DFT results

V2Mn2BaO8 (space group R-3) | r2SCAN+U | effective mass of conduction electrons within the a–b plane 4.8 m0 | effective mass of electrons along the crystallographic c axis 13 m0
YGaS3 (space group Ama2), N on S's site, site 4b at 0.25 0.28 0.23 | r2SCAN+rVV10 with HSE06 band edges (remark: further charges may be stable) | zero-phonon line (ZPL) for electron capture at q = 0 2.10 eV | lattice relaxation energy for electron capture by the 0 charge state 0.63 eV | ⟨ħω⟩ (e⁻ capture, initial q = 0) 25 meV | lower-bound estimate of the Huang–Rhys parameter S for electron trapping in charge state 0 24.9 | classical electron capture barrier ΔE_b (initial charge 0) 0.85 eV | PL peak position for radiative electron capture by the 0 charge state 1.47 eV
AlGa2AuSb4 (space group C2/m) | r2SCAN meta-GGA | ΔH_f 0.07 eV per atom
Nb4AgRbP2S20 (space group P1) | r2SCAN+rVV10 | sulfur 3p occupation number per atom 4.3 | centroid of the occupied S 3p PDOS (E_VBM = 0) -3.71 eV
Y3Al4Sn2 (space group P-62m) | r2SCAN meta-GGA | total DOS at the Fermi energy calculated with SOC 0.49 per eV per atom
TiBaO3 (space group P63/mmc) | r2SCAN meta-GGA | bulk modulus (K) 133 GPa; vs measured: TiBaO3 (tetragonal, P4mm): bulk modulus 177 GPa (polycrystal, 293 K, isotropic average from single-crystal data)
Co2PtSc (space group P4/mmm), parallel spins | DFT-LDA | DOS within ~0.4 eV of E_F 1.279 states/eV per atom | near-E_F spin polarization -49.03 % | largest local spin magnetic moment μ_spin 1.213 μ_B
AlCuSrBa (space group R3m) | r2SCAN+rVV10 | exfoliation energy per unit area 33.5 meV/Å² | exfoliation energy per atom 141 meV per atom | monolayer density of states at the Fermi level 0.31 per eV per atom | vacuum level difference between the two sides of the monolayer 0.04 eV | geometric thickness of one layer (without vdW radii) 4.07 Å
CuCdAlTe3 (space group Cm) | HSE06 + spin-orbit coupling | intrinsic conductivity per unit relaxation time (σ/τ) along the best-conducting principal axis at T = 900 K 0.0015 ×10¹⁸ per Ω m s | undoped σ/τ along the second-best conducting axis at 900 K 0.00067 ×10¹⁸ per Ω m s | smallest principal value of intrinsic σ/τ at 900 K 0.00038 ×10¹⁸ per Ω m s
In2SrSe2S2 (space group Cccm), hole-type charge carriers | HSE06 + spin-orbit coupling | (PF/τ)_max (300 K) 10 ×10¹⁰ W/(m K² s) | (PF/τ)_max (600 K) 24 ×10¹⁰ W/(m K² s) | (PF/τ)_max (900 K) 34 ×10¹⁰ W/(m K² s)
PtSc6SeS (space group P-6) | r2SCAN meta-GGA | DOS within ~0.4 eV of E_F 0.976 states/eV per atom | highest Γ-point phonon frequency of the simulation cell 275.9 1/cm | ΔH_mix relative to Sc6PtSe2 (P-62m) and Sc6PtS2 (P-62m) 1.478 meV per atom
HgCd4S2Se3 (space group Cm) | GGA-PBEsol | ΔH_f -0.50 eV per atom
ilmenite-type MnNiO3 (space group R-3) | HSE06 hybrid DFT | calculated min. direct gap 3.40 eV; vs measured: MnNiO3 (rhombohedral, R-3): band gap 2.2 eV (nanostructure, UV-visible absorption)
Zr5ScN6 (space group C2/m), species: N2 | r2SCAN meta-GGA | ΔE for N2 release 7.34 eV per molecule | mass loss as N2 in the first decomposition step 4.8 %
SnSr (space group Pnma) | r2SCAN meta-GGA | ρλ figure of merit along the worst transport axis 84.6 ×10⁻¹⁶ Ω m²
TaTiGe2As2 (space group P4mm) | r2SCAN meta-GGA | modulus of the tantalum nuclear quadrupole coupling e²Qq/h 1047 MHz | highest Ta NQR frequency 224 MHz | principal EFG component V_zz at the Ge site -12.4 ×10²¹ V/m² | EFG asymmetry parameter η at the Ge site 0.00 | modulus of the germanium nuclear quadrupole coupling e²Qq/h 58.7 MHz | highest Ge NQR frequency 9.78 MHz